Computed values

According to HSE, MgTa2O6 in P312 has a cell volume per atom of 12 Å^3/atom. Measurements on MgTa2O6 (P42/mnm) find a volume of 11.38 Å³/atom (diffraction).
At the r²SCAN level, ScPdZnGa in F-43m shows a spectral reflectance R(λ) at 450 nm of 35 %, a spectral reflectance R(λ) at 550 nm of 55 %, a spectral reflectance R(λ) at 633 nm of 66 % and a spectral reflectance R(λ) at 650 nm of 67 %.
At the r²SCAN level, a dilute Ga dopant in ordered TiGe0.25Si1.75 in I212121 (remark: it replaces Ge) shows a ΔH_soln (at solute saturation) of 0.15 eV and a solute misfit volume of 0.9 Å³ per solute atom.
According to GGA-PBEsol, Li2RuO3 in C2/m (C2 ordered phase, 50% dissimilar pairs) has an average DOS within approximately ±0.4 eV of the Fermi level of 0.490 states/eV per atom and a total energy with respect to the Immm-ordered phase of -13.57 meV atom⁻¹.
At the r2SCAN+rVV10 level, the CdAs2O6(10-10)/PbPo(100) interface shows a separation work of 0.37 J m⁻² and a closest atomic contact across the interface of 3.13 Å.
At the r2SCAN+rVV10 level, ErO(OH) in P21/m shows a cell volume per atom of 10 Å^3/atom.
At the r2SCAN with HSE06 band edges level, Li on Ca's site in CaIn2S4 in Cccm (in the growth that favours it most) (remark: further charges may be stable) shows a ΔEf(q = 0) with the Fermi energy at the VBM of 1.83 eV and a ΔEf(q = -1) with the Fermi energy at the VBM of 2.35 eV.
At the r2SCAN+rVV10 level, TlCaLaBr6 in P-31c shows a calculated direct gap Eg^dir of 3.71 eV and a calculated Eg (with SOC) of 3.60 eV.